Calculated properties

Pd3Ca2O8 (R-3m, no. 166) by r2SCAN meta-GGA -> bulk modulus 129 GPa
paraelectric thiourea (CH4N2S), under 1.5 GPa pressure by rVV10 -> cell volume per atom 10 Å^3/atom; vs lab value: CH4N2S (Pnma) at ambient pressure: volume = 11.27 Å³/atom (diffraction)
YRh2Sn (I4/mmm), +1.5% shear strain between [110] and [001] by HSE06 hybrid DFT (remark: without LO-TO splitting) -> maximum zone-center phonon frequency (no LO-TO splitting) 214 cm-1
Na6Zn(SO4)4·2H2O (P-1, no. 2) by r2SCAN meta-GGA -> average electron effective mass 0.53 m₀
TaCuS3 (Pnma, no. 62), free carriers (electrons) by HSE06 + SOC -> thermoelectric power (TEP) at 600 K with doping of 1e+18 per cubic centimetre -695 μV/K, thermoelectric power (TEP) at 600 K with doping of 1e+19 per cubic centimetre -497 μV/K, thermoelectric power (TEP) at 600 K with doping of 1e+20 per cubic centimetre -299 μV/K, thermoelectric power (TEP) at 600 K with doping of 1e+21 per cubic centimetre -108 μV/K
CdH2Cl2 (C2/m) by r2SCAN+rVV10 shifted to the HSE06 gap -> n (λ = 589 nm, E at 5° to c) 1.67, real part of the refractive index for E ∥ b at 589 nm 1.72, index of refraction at 589 nm approximately perpendicular to the bc-plane 1.74
SnMg5Sc6 (Cmmm, no. 65) by r2SCAN meta-GGA -> magnetic moment per atom 0.0 μB/atom
Hf4N (P-3m1, no. 164) by r2SCAN meta-GGA -> cell volume per atom 18 Å^3/atom
GaFeF6 (R-3, no. 148) by r2SCAN+U -> phonon contribution to the Helmholtz free energy (T = 50 K) 57 meV atom⁻¹, phonon contribution to the Helmholtz free energy (T = 100 K) 55 meV atom⁻¹, phonon contribution to the Helmholtz free energy (T = 200 K) 45 meV atom⁻¹, phonon contribution to the Helmholtz free energy (T = 298 K) 27 meV atom⁻¹, phonon contribution to the Helmholtz free energy (T = 600 K) -67 meV atom⁻¹, phonon contribution to the Helmholtz free energy (T = 1000 K) -249 meV atom⁻¹
Sc3TlC (Pm-3m) by HSE06 + SOC -> Seebeck coefficient at zero doping and T = 300 K -43 μV/K, Seebeck coefficient at zero doping and T = 600 K -10 μV/K, Seebeck coefficient at zero doping and T = 900 K 10 μV/K
BaLiBO3 (P21/c, no. 14) by HSE06 hybrid DFT -> calculated VBM–CBM gap 6.2 eV
Gd3ZnAlS7 (P63), at 600 K by r2SCAN meta-GGA -> wavenumber below which vibrational modes carry 50% of the heat current 36 cm-1, wavenumber below which vibrational modes carry 90% of the heat current 92 cm-1
h-MnLiBO3 by r2SCAN+U (remark: without LO-TO splitting) -> maximum zone-center phonon frequency (no LO-TO splitting) 1342 cm-1
InPtPd6 (C2/m, no. 12) by r2SCAN meta-GGA -> CIE L* 85, CIELAB red-green coordinate a* 1, color parameter b* 4
Zn3Au2Pu (P6/mmm, no. 191) by r2SCAN meta-GGA -> saturation magnetic polarisation J_s 0.62 T, spin polarization P at the Fermi energy 66 %
MgSrBaSe3 (Pnma, no. 62) by r2SCAN+rVV10 -> average Bader volume of Ba 27.7 Å3, average Bader volume of Sr 20.1 Å3, average Bader volume of Mg 6.4 Å3, average Bader volume of Se 40.1 Å3